Calculated properties

With r²SCAN+U, we obtain for RbFe(SO$_4$)$_2$ (C2/m, no. 12) a mean atomic volume of 15.5 Å³ per atom.

Experimentally, Cs2HgO2 (I4/mmm) has a volume of 27.46 Å³/atom (diffraction). With r²SCAN, we obtain for Cs$_2$HgO$_2$ (I4/mmm, no. 139) a mean atomic volume of 28.4 Å³ per atom.